First-principles data

formula	space group	case	theory	remark	result	experiment
O2Zr	P4_2/nmc, #137	-	r²SCAN, averaged at 300 K	-	⟨m_h*⟩ 1.83 m_0	-
CoZnO3	R-3	-	PW91	-	maximum site-projected spin moment 0.658 μ_B	-
rutile GeO2	-	-	DFT-PBEsol	-	lattice parameter along the a axis 4.421 Å; lattice parameter c 2.883 Å; ρ_calc 6.165 g/cc; nearest-neighbor distance averaged over all atoms 1.883 Å; minimum first-shell distance around O 1.883 Å; longest O bond length in the first coordination shell 1.915 Å	a = 4.4, c = 2.87 Å (C4 (rutile) type), density = 6.239 g/cm³ (tetragonal, 298 K)
LaO2Rb	R-3m, #166	-	AM05	-	atomic volume 19.6 Å³/atom	volume = 19.82 Å³/atom (diffraction)
Zr3TiN2	Amm2	(010) surface, 3.8 Å film	DFT-PBE	-	specific surface energy 2.10 J m⁻²	-
CdNiO2	R-3m, #166	(0001) in-plane biaxial strain of +2.4%	PBE+U	-	calculated E_g 0.53 eV	-
NTiW	P3m1, #156	-	DFT-PBEsol	-	min. optical phonon freq. at Γ (imag. as negative) 179.8 1/cm	-
GeNiPd	Pmn2_1, #31	(100) surface, 5.8 Å thick film	DFT-PBE	-	N(E) within ~0.2 eV of E_F 0.624 states/eV per atom	-
CsNa2	I4_1/amd, #141	-	DFT-r2SCAN	-	ρ_calc 1.49 g/cc; decomposition energy (negative if stable) 60 meV atom⁻¹; E_coh per atom 0.89 eV/atom; DOS(E_F) 0.64 per eV per atom	-
B2Ta	P-6m2, #187	-	DFT-r2SCAN	-	ρ_calc 11.23 g/cc; E_coh per atom 7.35 eV/atom; DOS(E_F) 0.35 per eV per atom	B2Ta (P6/mmm): cohesive energy = 502.9 kcal/mol (derived from the formation enthalpy); B2Ta (hexagonal, P6/mmm): density = 12.54 g/cm³ (theoretical density)
hexagonal Na3Sb	-	-	DFT-r2SCAN	-	static relative permittivity 12.6	-
Cs2NaCuCl6	Fm-3m	-	r²SCAN+rVV10	-	total magnetic moment per atom 0.00 μB/atom	-
Al3GeMgS5	P-3m1, #164	-	DFT-r2SCAN	-	mass of sulfur liberated in step 1 relative to initial sample mass 9.5 %	-
PdPtY2	Fm-3m, #225	-	DFT-PBEsol	-	formation energy -1.03 eV/atom	-
In2P4SiZn	I-42m, #121	-	DFT-r2SCAN	-	formation energy -0.36 eV/atom	-
CaCu5-type Cu5La	P6/mmm, #191	-	DFT-r2SCAN	metallic, and in good metals electrons carry most of the heat	electron thermal conductivity k_e at 300 K (WF law) 31.00 W m⁻¹ K⁻¹; Debye velocity v_D 2.19 km s⁻¹; maximum speed of sound in any direction 4.41 km s⁻¹; min. single-crystal sound speed (all directions) 1.93 km s⁻¹; longitudinal acoustic impedance of the polycrystalline aggregate 34.8 MRayl; amorphous limit of the lattice thermal conductivity at 300 K from the Cahill model 0.68 W m⁻¹ K⁻¹	-